Task: estimate the PBEsol result for MgHg2ZnTe4 in Pmm2, #25.
Answer: volume 32.6 Å³/atom

Task: estimate the r²SCAN+rVV10 result for Cu4TeS3 in R-3m, #166.
Answer: volume 18.7 Å³/atom

Q: What does r2SCAN give for SnS in P63/mmc, #194?
A: The volume is 25.0 Å³/atom.
As measured, SnS (Pnma) has a volume of 24.19 Å³/atom (diffraction).

Task: estimate the PBEsol result for OsO2 in P21.
Answer: volume 10.3 Å³/atom
When OsO2 (P42/mnm) is measured, the volume is 10.75 Å³/atom (diffraction).

Task: estimate the HSE06 result for Li2CdSiS4 in I-4.
Answer: volume 20.9 Å³/atom

Task: estimate the r2SCAN result for Pb6Sn(CO3)7 in P1 (no spin).
Answer: volume 13.2 Å³/atom

Task: estimate the rSCAN result for YGaN2 in P-4m2, #115 (at 7.5 GPa).
Answer: volume 14.0 Å³/atom

Q: What does PET-OMat-S (machine-learned potential) give for Cs2AgSbCl6 double perovskite?
A: The volume is 31.8 Å³/atom.
In the lab, Cs2AgSbCl6 (Fm-3m) shows a volume of 30.32 Å³/atom (213 K, diffraction).